Calculations on IrRhMn2 in I4/mmm with r²SCAN yield a reflectance (450 nm) of 69 %, a reflectance (550 nm) of 64 %, a reflectance (633 nm) of 61 % and a reflectance (650 nm) of 61 %.

With r2SCAN+rVV10, we obtain for Al2MgGeN4 in Pmn21 a bulk modulus of 189 GPa.

With r²SCAN, we obtain for HfGaAl in Cmmm a bulk modulus of 115 GPa.

With r2SCAN+rVV10, we obtain for PaLi3I7 in Cm a theoretical band gap of 1.13 eV.

With r2SCAN+rVV10 with HSE06 band edges, we obtain for Se-site P in InSiSe3 in C2/m (atomic position 4i: 0.31, 0, 0.39) (remark: further charges may be stable) a transition level above valence band (+1/-1) of 0.10 eV and a transition level below conduction band (+1/-1) of 1.15 eV.

With r²SCAN, we obtain for a neutral Ca-on-Au antisite in Ca2PtAu in Amm2 (24-atom cell) a mean outward shift of the defect site's first shell of neighbours of 0.123 Å and a largest shift of a host atom of 0.232 Å.

With HSE06, changed by as much as spin-orbit coupling changes the semilocal one, we obtain for paraelectric SbSI (after r2SCAN+rVV10 structural relaxation) a theoretical band gap of 2.03 eV. Measurements on it find a band gap of 1.89 eV (paraelectric orthorhombic Pnma, single crystal, 300 K, optical absorption spectroscopy).

With HSE06, we obtain for a randomly substituted solid solution of CaZr0.125V0.875O3 in Pnma a theoretical band gap of 1.88 eV.

Calculations on ZrTiSe4 in C2/m with HSE06 yield a theoretical layer band gap of 0.57 eV.

With r²SCAN, we obtain for KSrPd4 in F-43m a unscreened plasma energy of free electrons of 3.64 eV, a lowest plasmon of 8.51 eV, a plasmonic quality −ε1/ε2 at 633 nm of 0.29, a sunlight absorbed by an opaque piece of 46 %, a daylight through a 10 nm film of 29 % and a mean interband ε2 from 800 to 2500 nm of 18.

Calculations on a (101)-oriented Sc3Se2S2 surface in C2/m with r²SCAN yield a surface energy of 0.58 J/m².

With r²SCAN, we obtain for MnPaP2N6 in C2/c a sizes of spin moments (with spin-orbit coupling, Mn) of 3.23 μB.